Simulation summary

Crystal & Space group & Case & Functional & Remark & Result & lab value \\
\hline
BaCaTi$_2$O$_6$ & #38 & - & r2SCAN & - & static ε$_r$ 32.0 & - \\
cotunnite-type CaH$_2$ & #62 & - & r2SCAN & - & E$_{form}$ -0.67 eV atom⁻¹ & formation enthalpy -186.2 kJ/mol (298 K) \\
Li$_2$CaTiO$_4$ & #121 & wavelength: 1064 & crystal optics for second-harmonic generation (r²SCAN's bands, shifted to HSE06's gap) & - & birefringence (λ = 1064 nm) 0.006 & - \\
hcp Mg & P63/mmc & at 0.5 GPa & PET-OMAD-S (machine-learned potential) & - & stiffness matrix element C44 19.04 GPa; ν (Hill average) 0.269; polycrystalline P-wave velocity 5.955 km s⁻¹; transverse wave speed c$_T$ in a polycrystalline solid 3.347 km s⁻¹; Θ$_D$ (elastic) 395.1 K & Mg (P63/mmc) at ambient pressure: C44 16.4 GPa (experimental value quoted from the AIP Handbook), Poisson's ratio 0.28 (polycrystal, 293 K), transverse speed of sound 3.08 km/s; Mg (hcp, P63/mmc) at ambient pressure: longitudinal speed of sound 5700 m/s, or 5.7 km/s (293 K), Debye temperature 400 K \\
WNCl2 & Imm2 & - & r²SCAN+U+rVV10 & - & magnetization M 0.00 μ_B/atom & - \\
CaTb$_2$Mg$_2$Ni$_3$ & #8 & - & PBEsol & - & theoretical density 6.03 g/cm^3; density of states at the Fermi level 0.72 per eV per atom & - \\
antifluorite potassium hexachloroplatinate & - & - & PBEsol & without LO-TO splitting & top zone-centre optical mode 345 1/cm & highest zone-centre phonon 346 cm⁻¹ (cubic, powder, Raman and INS) \\
Li$_2$CoSe$_2$ & #72 & - & r2SCAN & - & theoretical density 3.76 g/cm^3; signed distance to the hull of all other phases (positive above) 65 meV atom⁻¹; atomisation energy per atom 3.50 eV atom⁻¹ & - \\
rock-salt CdS & Fm-3m & - & HSE06 & - & calculated E$_g$ 1.23 eV & CdS (phase not stated): band gap 2.47 eV (hexagonal, 6mm symmetry) \\
Os & P63/mmc & - & PBEsol & - & density of electronic states g(E) within roughly 0.2 eV on either side of the Fermi level 0.588 states/eV per atom; average band velocity magnitude at E$_F$ 8.015 10⁵ m/s; free-carrier plasma energy averaged over all directions 8.566 eV; free-carrier plasma energy in the ab plane 8.051 eV; Drude ħω_p (c-axis component) 9.514 eV; bulk resistivity × MFP, directional mean 5.524 10⁻¹⁶ Ω m² & - \\
CuTaO$_3$ & #63 & - & PBEsol & - & CBM effective mass 1.57 m0 & - \\
Ga3Te2Se & C2/m & sheet, 2 layers & PET-OMAD-S+D3(BJ) (machine-learned potential) & - & cleaving energy 0.49 J/m2 & - \\
Li$_2$BaPb & #216 & - & r2SCAN & - & atomic volume 30.5 Å^3/atom & - \\
LaPt$_2$Ag$_3$ & #191 & - & r2SCAN & - & theoretical density 11.86 g/cm^3; signed distance to the hull of all other phases (positive above) 106 meV atom⁻¹; atomisation energy per atom 4.46 eV atom⁻¹; density of states at the Fermi level 0.25 per eV per atom & - \\
KUAsS & #129 & - & r2SCAN & - & magnetization M 0.50 μ_B/atom & - \\
Ta2O5 & I4/mmm & - & SCAN & - & calculated E$_g$ 2.05 eV & Ta2O5 (phase not stated): band gap 3.9 eV \\
CaNi$_4$Mn$_3$O$_{12}$ & #204 & - & r2SCAN & - & atomic volume 9.3 Å^3/atom & - \\
CuAu-type InGaP$_2$ & - & biaxially strained by +1.5% in the (001) plane & RPBE & - & calculated smallest valence-to-conduction band gap at the same k-point 0.838 eV & unstrained Ga0.5In0.5P (alloy, F-43m): band gap 1.9 eV (298 K, direct, random alloy (disordered Ga/In)) \\
Na$_2$LiPr$_3$Cl$_{12}$ & #143 & - & r²SCAN+rVV10 & 4f moments left out & magnetization M 0.00 μ_B/atom & - \\
CaSiN2 & I-42d & - & PBEsol, on the structure from HSE06, of the electrons alone, at long wavelengths & - & n (PBEsol) 2.246; birefringence at the GGA-PBEsol level 0.023 & - \\
B$_2$NP & #156 & - & PET-OMat-S (machine-learned potential) & - & atomic volume 8.8 Å^3/atom & - \\
AgAlPo2 & I-42d & - & HSE06 & - & magnetization M 0.00 μ_B/atom & - \\
Li$_5$Zn$_2$ & #166 & - & PBEsol & - & density of electronic states g(E) within roughly 0.2 eV on either side of the Fermi level 0.434 states/eV per atom & - \\
CdSnS$_2$ & #115 & fixed CdZnS$_2$ cell & MS2 & - & average band velocity magnitude at E$_F$ 3.243 10⁵ m/s & - \\
In$_2$SeS & #164 & two-dimensional crystal, 2-layer stack & LDA & - & cleaving energy 0.21 J/m2 & - \\
ThRh$_6$SnAs$_3$ & #187 & - & r2SCAN & - & calculated E$_g$ 0.00 eV & - \\
BaCaAsI & #25 & - & HSE06 & - & calculated E$_g$ 1.25 eV & - \\
WO2I2 & Imm2 & - & r²SCAN+rVV10 & - & atomic volume 24.5 Å^3/atom & - \\
LiBe2AlO4 & I-4 & - & r2SCAN & - & E$_{form}$ -2.90 eV atom⁻¹ & - \\
SrPt$_2$Ge$_2$ & #139 & wavelength: 633, thickness: 10 & r2SCAN & - & minimum plasma frequency over polarization directions 5.13 eV; intermediate principal plasma energy normalized to the largest 1; reflectance at 633 nm 46 %; plasmonic figure of merit −ε′/ε″ at 633 nm 0.19; lightness L* 73; redness (a*) 0.00 & - \\
(001) Ca$_2$Ag$_7$ surface & #63 & 14.3 Å thick film & SCAN & - & density of electronic states g(E) within roughly 0.2 eV on either side of the Fermi level 0.395 states/eV per atom & - \\
Sc$_2$Ir$_5$AlB$_2$ & #127 & - & PBE & - & atomic volume 13.5 Å^3/atom & - \\